Simulation summary

Compound; Symmetry; System; Method; Remark; Result; lab value
Nb₂AlC contact on AlGaN₂(0001̄); -; -; DFT (r2SCAN); -; interface energy -0.47 J/m²; -
Nb₀.₇₅Ta₁.₂₅O₅; C2/c; random substitutional alloy; hybrid DFT (HSE06); -; "calculated band gap with spin-orbit coupling 4.36 eV; calculated least direct gap 4.57 eV; calculated gap bowing 0.76 eV"; -
La₃AgSiS₇; P6₃; Ag_La center, Δμ at the growth limit of lowest defect ΔHf; r2SCAN with HSE06 band edges; -; formation energy with Fermi level in mid gap 0.99 eV; -
YNi₂(110)/KTbS₂(101̄4) interface; -; -; r2SCAN+rVV10; -; "shortest distance across 2.15 Å; interface dipole 1.44 eV"; -
CsBiHgBr₆; P312; -; r2SCAN+rVV10; -; volume 40 Å³ per atom; -
Fe₂Ni₉As; P4/mmm; under 7.5 GPa pressure; DFT (r2SCAN); -; "density of states within about 0.4 eV of the Fermi level 0.652 states/eV per atom; spin polarisation near the Fermi level -51.09 %; largest spin moment on one atom 3.166 μB"; -
CuAlS2; P-42m; -; DFT (r2SCAN); -; volume 20 Å³ per atom; CuAlS2 (I-42d): volume 18.38 Å³/atom (diffraction)
K₃GdSb₂O₆; P3̄m1; -; DFT (r2SCAN); -; "nearest neighbours (Sb–O) 1.93 Å; nearest neighbours (Gd–O) 2.29 Å; nearest neighbours (K–O) 2.85 Å"; -
Ag₄IBr₃; I4̄2m; -; r2SCAN+rVV10; -; "field gradient Vzz (Ag) 0.23 ×10²¹ V/m²; field gradient's asymmetry (Ag) 0.74; field gradient Vzz (I) 0.59 ×10²¹ V/m²; field gradient's asymmetry (I) 0.00; quadrupole coupling size (I) 9.83 MHz; highest NQR line (I) 2.95 MHz"; -
C₄H₁₀N₄O₆; P2₁/c; -; r2SCAN+rVV10; -; "energy above hull 50 meV/atom; cohesive energy 4.53 eV/atom; density 1.74 g/cm³"; -
Rb3Al2Bi3; Cmcm; -; r2SCAN shifted to the HSE06 gap + spin-orbit coupling; -; "calculated onset above band gap 0.11 eV; onset of direct absorption at 10 per μm 1.61 eV; direct absorption at 589 nm 32 per μm; efficiency of an ideal solar cell 0.5 μm thick by direct absorption 21.7 %"; -
BaLaF₆; P1̄; -; DFT (r2SCAN); -; "shear modulus 21.4 GPa; Young's modulus 57.3 GPa; Poisson ratio 0.34; density 5.08 g/cm³; hydrostatic bulk modulus 56.0 GPa; universal anisotropy index 1.8"; -
Ba₅Nb₂O₁₀; Cmc2₁; -; DFT (r2SCAN); -; largest electrons' part of the Pockels coefficient 0.47 pm/V; -
NiAl(110)/MgMoN₂(101̄2) interface; -; -; r2SCAN+rVV10; this method failed a lab check: work of separation; work of separation 2.85 J/m²; -
(010) V₄NiGa surface; Cmmm; d_slab = 18.6 Å; HSE12; doubtful: it includes the strain energy of another functional's geometry; surface energy 3.8 J/m²; -
Dy₂OS₂; Pnma; at 600 kelvin; DFT (r2SCAN); -; "lattice thermal conductivity within one 100 nm grain (a) 0.83 W/(m K); lattice thermal conductivity within one 100 nm grain (b) 2.9 W/(m K); lattice thermal conductivity within one 100 nm grain (c) 1.3 W/(m K)"; -
Sr₃LaFe₂O₈; Amm2; -; r2SCAN+U; -; formation energy -2.7 eV per atom; -
NiSeO4; Cmcm; at 600 K; r2SCAN+U; -; "lattice thermal conductivity (a) 6.3 W/(m K); lattice thermal conductivity (b) 4.8 W/(m K); lattice thermal conductivity (c) 4.5 W/(m K)"; -
V5Ru2Fe; I4/mmm; (100) surface, 4.1 Å film; DFT-PBEsol; -; work function 4.6 eV; -
MgBeO₂; Pna2₁; V_O center, Wyckoff position 4a at (0.11, 0.15, 0.43), chemical potentials most favourable to the defect; r2SCAN with HSE06 band edges; further charges may be stable; formation energy with Fermi level in mid gap 0.45 eV; -
Li3InAl2S6; I-4; -; PET-MAD-S 1.6 (machine-learned potential); -; bulk modulus 45 GPa; -
wolframite indium orthotantalate; -; -; WC; -; calculated band gap 3.5 eV; -
silicon(IV) selenide; P2₁/c; As_Si center, Wyckoff 4e, x = 0.36, y = 0.2, z = 0.36; hybrid DFT (HSE06); -; "transition level above valence band (+1/0) 1.25 eV; transition level below conduction band (+1/0) 2.00 eV; transition level above valence band (0/-1) 1.68 eV; transition level below conduction band (0/-1) 1.57 eV"; -
NaZr₂Cl₆F₂; Immm; -; r2SCAN+rVV10; -; "density 2.94 g/cm³; energy above competing phases 61 meV/atom; cohesive energy 4.60 eV/atom"; -